| formula | space group | case | functional | remark | result | experiment |
|---|---|---|---|---|---|---|
| K2V3O8 | P4bm | - | r2SCAN+U | the magnetic order is undecided | largest atomic moment 0.66 μB; magnetisation 0.06 T; lead of parallel spins over the best other order 0.0 meV per magnetic atom | ordered moment = 0.72 μB (single crystal, for V, 1.6 K, single-crystal neutron diffraction) |
| Sc₂MnPd₉ | P4/mmm | - | DFT-r2SCAN | - | volume 15.4 Å³/atom | - |
| LaGeSbO₆ | P312 | wavelength: 193, thickness: 1200, diameter: 40, bias: 3, gap: HSE06, bands: semilocal | a photodiode's simulation (drift-diffusion, with HSE06's gap and AMSET on r2SCAN's bands) | - | photodiode bandwidth 7.17 GHz; quantum efficiency at 193 nm 100 %; bandwidth-efficiency product 7.17 GHz; saturation current density 1320.4 A/cm² | - |
| Ti₄ZnGa₃ | Fmmm | - | DFT-r2SCAN | - | net magnetic moment 0.00 μB/atom | - |
| TlCuGaF₆ | C2 | - | r2SCAN+U | - | magnetisation 0.080 T | - |
| Ta₇Nb₂Rh₂ | P1̄ | - | DFT-r2SCAN | - | nearest neighbours (Ta–Rh) 2.71 Å; nearest neighbours (Ta–Nb) 2.75 Å | - |
| Mo₂Al₃B₂ | Cmmm | - | DFT-PBEsol | - | volume 12.0 Å³/atom | - |
| MnPdPt2 | P4/mmm | - | DFT-r2SCAN | - | formation energy -0.47 eV/atom | - |
| Ag₃SbSe₄ | Pmn2₁ | V_Ag, 4b lattice site, (x, y, z) = (0.2, 0.28, 0.37), growth limit where this defect forms most easily | r2SCAN+rVV10 with HSE06 band edges | - | formation energy with Fermi level at valence band top (charge 0) 0.83 eV; formation energy with Fermi level at valence band top (charge -1) 0.88 eV | - |
| NiSi₂(111)/InGaZnO₄(112̄0) | - | - | r2SCAN+rVV10 | - | shortest distance across 1.68 Å; interface dipole 0.569 eV | - |
| Mn₄Co₈Ga₃Ge | R3̄m | - | DFT-r2SCAN | - | formation energy -0.24 eV/atom | - |
| Sr2Ag3Zn | Fmmm | - | DFT-r2SCAN | - | volume 26.4 Å³/atom | - |
| MgBeSe2 | I-42d | holes | HSE06 with spin–orbit coupling | - | highest power factor over relaxation time (300 K) 8.6 ×10¹⁰ W/(m K² s); highest power factor over relaxation time (600 K) 27 ×10¹⁰ W/(m K² s); highest power factor over relaxation time (900 K) 47 ×10¹⁰ W/(m K² s) | - |
| α-FeP₄ | - | (0 1 0) surface plane, outermost layer a half-occupied layer of Fe, subsurface 2 P, 2 P and Fe, from the bulk band edges | DFT-HSE06 | - | surface electron affinity 3.82 eV | - |
| ZrAl₃ | Pm3̄m | at a pressure of 12 GPa | DFT-HSE06 | - | lowest optical phonon at the zone centre (negative if imaginary) 252.1 cm⁻¹ | - |
| Au₄Ag₂Cd₂Sn | C2/m | - | DFT (LDA) | - | density of states within about 0.4 eV of the Fermi level 0.305 states/eV per atom | - |
| KSmS2 | R-3m | - | r2SCAN+rVV10 | 4f levels left out | gap slope with pressure -44.4 meV/GPa; calculated gap slope with log volume 2.08 eV; calculated least direct gap slope with log volume 2.19 eV; hydrostatic bulk modulus 46.8 GPa | - |
| Te₀.₅₆Si₀.₄₄ glass | - | - | r2SCAN+rVV10 | a learned potential made the glass; this method failed its lab check; its conductivities tend to be low | Allen-Feldman thermal conductivity (600 K) 0.132 W/(m K) | - |
| PbCN₂ | R3̄m | - | HSE06 with spin-orbit coupling | - | valley splitting of the valence edge in HSE06 0.000 meV; share of Rashba's pattern in the conduction edge's spins in HSE06 0.00 %; share of Rashba's pattern in the valence edge's spins in HSE06 0.00 % | - |
| LiGe3SbSe5 | R3m | - | r2SCAN+rVV10 | - | net magnetic moment 0.00 μB/atom | - |
| Cd2Fe3Si | R-3m | +0.8% biaxial strain in the (0001) plane | WC | - | density of states within about 0.2 eV of the Fermi level 0.819 states/eV per atom; spin polarisation near the Fermi level -57.71 %; largest spin moment on one atom 2.145 μB | - |
| NbS3 | P21/m | - | r2SCAN+rVV10 | - | electrons per atom (filled shells, Nb 4d) 3.9; electrons per atom (filled shells, S 3p) 4.3; band centre from the Fermi level (filled shells, S 3p) -4.32 eV | - |
| Ga₂TeS₂ | I4₁md | - | DFT-HSE06 | - | formation energy -0.69 eV/atom | - |
| SrLaGaO4 | I4mm | O vacancy, site 4b at 0 0.5 0.15 | DD-RSH-CAM | further charges may be stable | transition level above valence band (+2/+1) 4.00 eV; transition level below conduction band (+2/+1) 1.92 eV; transition level above valence band (+1/0) 4.18 eV; transition level below conduction band (+1/0) 1.74 eV | - |
| Ag2CdGeTeSe3 | Cm | electrons | HSE06 with spin–orbit coupling | - | highest power factor over relaxation time (300 K) 1.2 ×10¹⁰ W/(m K² s); highest power factor over relaxation time (600 K) 3.8 ×10¹⁰ W/(m K² s); highest power factor over relaxation time (900 K) 10 ×10¹⁰ W/(m K² s) | - |
| K₃PaCl₇ | Cm | - | r2SCAN+rVV10 | - | electron mass (at 14° from the normal to the ab plane) 41 m_e; electron mass (along b) 45 m_e | - |
| LaIrAl | Pnma | - | DFT-r2SCAN | - | elastic constant (C11) 145 GPa; elastic constant (C12) 93.9 GPa; elastic constant (C13) 68.4 GPa; elastic constant (C22) 146 GPa; elastic constant (C23) 96.9 GPa; elastic constant (C33) 123 GPa | - |
| Cs₂Te | Pnma | - | r2SCAN+rVV10 | - | elastic constant (C11) 8.1 GPa; elastic constant (C12) 10.0 GPa; elastic constant (C13) 4.1 GPa; elastic constant (C22) 25.5 GPa; elastic constant (C23) 15.1 GPa; elastic constant (C33) 21.3 GPa | - |
| Sr2SbF | P21/c | - | DFT-r2SCAN | - | volume 29.7 Å³/atom | - |
| AgMg2GaTe4 | I-42m | - | r2SCAN and r2SCAN+rVV10 | signs depend on the cell's orientation | ions' part of the Pockels coefficient (r63) 0.48 pm/V; ions' part of the Pockels coefficient (r41) 0.02 pm/V | - |
| YScPd2 | P4/mmm | - | DFT-r2SCAN | - | mean interband ε2 from 800 to 2500 nm 10 | - |
| Ti2Rh2CoCuAl2 | P-4m2 | - | PBEsol+DMFT | - | largest lasting moment of a d shell in the paramagnet 0.656 μB; largest instantaneous moment of a d shell 1.570 μB | - |